Calculated properties

Formula  Symmetry  System  Functional  Remark  Theoretical electronic band gap [eV]  experiment
ZnIn2Se4  P-42m  +1% biaxial strain in the (001) plane  evGW0@PBEsol  -  1.75  unstrained ZnIn2Se4 (I-4): band gap = 1.82 eV
C3HI2NS  P2_1/c, monoclinic  -  hybrid DFT (HSE06)  -  3.83  -
Al4NiO8Zn  R3m, rhombohedral  -  r2SCAN+U  -  3.20  -
AlIn2N4Sc  Cm, monoclinic  -  HSE03  -  2.48  -
RhTeCl  C2/m  -  hybrid DFT (HSE06)  -  1.66  band gap = 0.7 eV (295 K, transmission EELS excitation onset)
ZrTiPd2  P4/mmm  (110) surface, 6.5 Å film  DFT-PBEsol  -  0.00  -
CdCeTl  P6_3/mmc, hexagonal  -  DFT (r2SCAN)  -  0.00  -
FrCs3CuBr3  Amm2  -  DD-r2SCANH  -  3.82  -
Fe5Pt(11-20) surface  R-3m, rhombohedral  film 3.9 angstroms in thickness  hybrid DFT (HSE06)  not the ground state  0.00  -
CuNiSi2Zr  I-4m2, tetragonal  -2.4% axial strain in the [100] direction  hybrid DFT (HSE06)  -  0.00  -
HfSe6Zr2  P-31m, trigonal  -  hybrid DFT (HSE06)  -  1.03  -
Fe3Ni2O24P6Sn  R3, rhombohedral  -  r2SCAN+U  -  0.00  -
LiBrO4·3H2O  P6_3mc, hexagonal  -  hybrid DFT (HSE06)  -  5.60  -
Ce3PuRb4Se8  R-3m, rhombohedral  -  r2SCAN+rVV10  -  0.41  -
BiTa7V7ReO40  P1  -  r2SCANh  -  3.43  -
BaGa2O4  Cmc2_1, orthorhombic  -  GW (G0W0 from r2SCAN)  -  5.77  -
CrIrTe  Cmcm, orthorhombic  -  hybrid DFT (HSE06)  -  0.00  -
CuNb3O8  P21/c  -  DFT (r2SCAN)  -  0.85  band gap = 1.3 eV (300 K)
LaSc3S6  Imm2  -  HSEsol  -  1.87  -
AgAlInLiS4  I-4, tetragonal  shear strain of +2.25% between the [001] and [100] directions  evGW0@r2SCAN  -  3.41  -
Pd6Pt  C2/m, monoclinic  -  r2SCAN+rVV10  -  0.00  -
cubic O3RuSr  Pm-3m, cubic  -  DFT (r2SCAN)  -  0.00  O3RuSr (Pnma): band gap = 0 eV (a metal, no gap)
I3LiPu  P2_1/m, monoclinic  -  hybrid DFT (HSE06)  -  0.47  -
Ag2Cl6InTl  R3, rhombohedral  -  hybrid DFT (HSE06)  -  3.49  -